Computed values

formula & symmetry & system & experimental value & theory & remark & result \\
\hline
ZrAg$_2$Cs$_2$Te$_4$ & C222 & - & - & HSE06 & - & calculated least direct gap 2.32 eV; calculated band gap with spin-orbit coupling 1.95 eV; calculated least direct gap with spin-orbit coupling 2.29 eV \\
yttrium nitride (100) (Fm-3m) covered by ThCu$_2$P$_2$(0001) (P-3m1) & - & - & - & r2SCAN+rVV10 with HSE06 band edges & - & valence offset (film less substrate) 0.44 eV; conduction offset (film less substrate) -0.28 eV \\
Mg2AlTaN4 & Pmn21 & - & - & r2SCAN & - & energy of formation -1.3 eV/atom \\
Sc$_3$SbSe$_2$ & Immm & 0.5 GPa & - & LDA & without LO-TO splitting & top optical phonon 292 cm-1 \\
MgMnSnF6 & P312 & - & - & r2SCAN+U & - & Curie Weiss temperature -0.62 K \\
CrPd$_3$O$_6$ & Cmmm & - & - & r2SCAN & - & energy of formation -0.9 eV/atom \\
magnesium boron nitride (Mg$_3$BN$_3$) & P4/mmm & point defect Va$_{B}$, at the allowed chemical potentials that minimize its formation energy & - & r2SCAN with HSE06 band edges & further charges may be stable & formation energy with Fermi level in mid gap 3.14 eV \\
Hf$_2$Al$_2$Ca$_2$O$_9$ & Pbcn & point defect Er$_{Ca}$, at the allowed chemical potentials that minimize its formation energy & - & r2SCAN with HSE06 band edges & - & formation energy with Fermi level in mid gap -0.83 eV \\
Sc2RuPt3Si4 & P-4m2 & - & - & r2SCAN & - & nearest neighbours (Pt–Si) 2.35 Å; nearest neighbours (Ru–Si) 2.39 Å; nearest neighbours (Sc–Si) 3.06 Å \\
RhLa & Cmcm & - & - & RPBE & - & lattice constant a 4.031 Å; lattice constant b 11.552 Å; lattice constant c 4.235 Å \\
FeTa$_2$K$_3$O$_9$ & P-3m1 & neutral point defect Fe$_{Ta}$, 30 atoms per supercell & - & TM & doubtful: the moment doesn't fit the electron count, so bands are partly filled on this k-mesh & net spin moment of the cell 12.82 μB; largest spin moment on one atom 3.678 μB \\
Na$_2$NiAsO$_7$C & P2$_1$/m & - & - & r2SCAN+U & - & energy above hull 40 meV/atom; density 3.30 g/cm³ \\
NbHfN & P4/nmm & - & - & HSE06 & - & lowest optical phonon at the zone centre (negative if imaginary) 127.1 cm⁻¹ \\
Sn$_6$CaBa$_2$ & P-3m1 & - & - & r2SCAN & - & quadrupole coupling size (Ca) 1.54 MHz; highest NQR line (Ca) 0.330 MHz; field gradient Vzz (Sn) -14.1 ×10²¹ V/m²; field gradient's asymmetry (Sn) 0.73 \\
PdNiCl$_6$ & P-31c & - & - & r2SCAN+U+rVV10 & - & field gradient Vzz (Ni) 0.38 ×10²¹ V/m²; field gradient's asymmetry (Ni) 0.01; quadrupole coupling size (Ni) 1.49 MHz; highest NQR line (Ni) 0.743 MHz; field gradient Vzz (Cl) 24.0 ×10²¹ V/m²; field gradient's asymmetry (Cl) 0.60 \\
Fe$_4$HfP$_2$ & P4$_2$/mnm & - & - & r2SCAN & - & site moments (Hf) -0.12 μB; site moments (Fe) 2.42 μB \\
V$_2$Nb$_2$BaO$_{11}$ (0001) surface & R-3m & outermost layer half a layer of Ba, subsurface O, from the bulk band edges & - & HSE06 & - & surface electron affinity 2.7 eV \\
ZrSnSe3S & Pmn21 & - & - & r2SCAN+rVV10 & - & field gradient Vzz (S) -8.55 ×10²¹ V/m²; field gradient's asymmetry (S) 0.63; quadrupole coupling size (S) 14.3 MHz; highest NQR line (S) 7.64 MHz \\
Zn4(P2S6)3 & C2/m & - & - & r2SCAN + SOC & - & undoped conductivity over relaxation time (best conducting, 900 K) 5.8e-05 ×10¹⁸ per Ω m s; undoped conductivity over relaxation time (second, 900 K) 2.4e-05 ×10¹⁸ per Ω m s; undoped conductivity over relaxation time (third, 900 K) 7.7e-06 ×10¹⁸ per Ω m s \\
Ba2Au6SiGe & P4mm & at 8 GPa & - & LDA & doubtful: the k-mesh, or the interpolation on it, may be too coarse & density of states within about 0.2 eV of the Fermi level 0.414 states/eV per atom \\
Fe$_3$MnGe$_4$ & Cm & - & - & r2SCAN & - & net moment 1.2 μB/atom \\
C15H14BrNO4 & P1 & - & - & r2SCAN+rVV10 shifted to the HSE06 gap & - & onset of direct absorption at 1 per μm 5.62 eV; calculated onset above band gap 0.01 eV; onset of direct absorption at 10 per μm 5.79 eV; direct absorption at 589 nm 0.00 per μm; efficiency of an ideal solar cell 0.5 μm thick by direct absorption 0.0 % \\
Cu5Zn & C2/m & - & - & r2SCAN & - & nearest neighbours (Cu–Cu) 2.52 Å; nearest neighbours (Cu–Zn) 2.56 Å \\
CsCl-type iron rhodium & - & - & volume = 13.41 Å³/atom (diffraction) & r2SCAN & - & volume 13 Å³/atom \\
cubic aluminum arsenide & - & point defect H$_{i}$ & - & r2SCAN+rVV10 & - & binding energy of one added H atom -1.93 eV; volume that one added H atom takes up 1.8 Å³; change of the cell's net moment with one H atom added 0.60 μB \\
NbSc$_2$LiO$_6$ & R3 & biaxial ε$_∥$ = +4.5%, (0001) plane & - & r2SCAN & - & volume 12 Å³/atom \\
Be$_2$Y$_2$SiO$_7$ & P-42$_1$m & - & - & r2SCAN & - & field gradient Vzz (Y) -12.3 ×10²¹ V/m²; field gradient's asymmetry (Y) 0.16; field gradient Vzz (Be) -0.44 ×10²¹ V/m²; field gradient's asymmetry (Be) 0.61; quadrupole coupling size (Be) 0.559 MHz; highest NQR line (Be) 0.296 MHz \\
ZnSbF$_7$ & Imma & electrons & - & HSE06 + SOC & - & Seebeck coefficient at 600 K (doping 1e+18 per cm³) -540 μV/K; Seebeck coefficient at 600 K (doping 1e+19 per cm³) -343 μV/K; Seebeck coefficient at 600 K (doping 1e+20 per cm³) -160 μV/K; Seebeck coefficient at 600 K (doping 1e+21 per cm³) -46 μV/K \\
InAu$_2$Sr$_2$ & P4/mbm & - & - & r2SCAN & - & states at the Fermi level per eV per atom of its element (Sr 4d) 0.59; states at the Fermi level per eV per atom of its element (Au 5d) 0.056; states at the Fermi level per eV per atom of its element (In 5s) 0.037; states at the Fermi level per eV per atom of its element (In 5p) 1.02 \\
L12-ordered Pt$_3$Co & - & - & ordered moment = 1.64 μB (for Co, polarized neutron diffraction), ordered moment = 0.26 μB (for Pt, polarized neutron diffraction) & optB88-vdW & - & spin moment of Co 1.99 μB; spin moment of Pt 0.32 μB \\
cadmium gallate spinel & - & - & band gap = 3.5 eV (powder, diffuse reflectance) & HSE06 & - & calculated band gap 3.4 eV \\
Co$_7$Nb$_2$ & Fmmm & - & - & r2SCAN & - & states at the Fermi level per eV per atom of its element (Nb 4d) 0.79; states at the Fermi level per eV per atom of its element (Co 3d) 0.95 \\